Task: estimate the r²SCAN-L result for VCl3 in R-3, No. 148.
Answer: computed Eg 0.3 eV
As measured, VCl3 (R-3) has a band gap of 2.08 eV (film, 1 layer, 4.3 K, scanning tunnelling spectroscopy).

Task: estimate the DFT-r2SCAN result for AlGe in Cm, No. 8.
Answer: computed Eg 0.0 eV

Task: estimate the DFT-r2SCAN result for NaLiSb2S4 in C2, No. 5.
Answer: computed Eg 0.9 eV

Task: estimate the TASK result for InPS2Se2 in P1, No. 1.
Answer: computed Eg 2.8 eV

Task: estimate the DFT-HSE06 result for TaRuRh2 in P4/mmm, No. 123.
Answer: computed Eg 0.0 eV

Q: What does DFT-HSE06 give for Cu2CdGeSe2S2 in C2?
A: The computed Eg is 1.3 eV.

Q: What does optB88-vdW give for Ga2Te5 in Cmc2_1, No. 36?
A: The computed Eg is 0.7 eV.
Experimentally, Ga2Te5 (I4/m) has a smallest direct gap of 1.36 eV (film, optical absorption corrected for scattering).

Q: What does r²SCAN+rVV10 give for Sb in Im-3m, No. 229?
A: The computed Eg is 0.0 eV.
In the lab, Sb (amorphous) shows a band gap of 0.1 eV.